Simulation summary

When iron(III) selenite (space group #176) is calculated with revTPSS, the volume is 14.7 Å³ per atom. In experiments on it, the volume is 14.04 Å³/atom (293 K, diffraction). We ran WC on VLaSe$_{4}$ (space group #88) and found that its volume is 26.3 Å³ per atom. When Al$_{5}$Ag$_{3}$ (space group #38) is calculated with r2SCAN, the volume is 16.4 Å³ per atom. We ran vdW-DF2 on tetragonal palladium difluoride (TiO2 (rutile) type input geometry) and found that its volume is 14.8 Å³ per atom. In experiments on it, the volume is 13.87 Å³/atom (diffraction). When monoclinic KLuW is calculated with r2SCAN, the volume is 12.9 Å³ per atom. When it is measured, the volume is 12.85 Å³/atom (293 K, diffraction). When nickel titanium (space group #129) is calculated with PET-OMat-S (machine-learned potential), the volume is 13.6 Å³ per atom. In the lab, TiNi (P21/m) shows a volume of 13.69 Å³/atom (diffraction). We ran r2SCAN on Ir$_{2}$ThSi$_{2}$ (space group #129) and found that its volume is 17.3 Å³ per atom. When Ru$_{2}$DySiC (space group #63) is calculated with r2SCAN, the volume is 14.9 Å³ per atom. We ran r²SCAN+rVV10 on SrIrIn2 (space group Cmcm) and found that its volume is 23.8 Å³ per atom. When Al$_{2}$BeTe$_{4}$ (space group #82) is calculated with PET-OMat-S+D3(BJ) (machine-learned potential), the volume is 27.9 Å³ per atom. When RbNaAl2Si2 (space group P4mm) is calculated with BEEF-vdW, the volume is 25.6 Å³ per atom. We ran r2SCAN on Sc2B3C (space group Fmmm) and found that its volume is 9.5 Å³ per atom.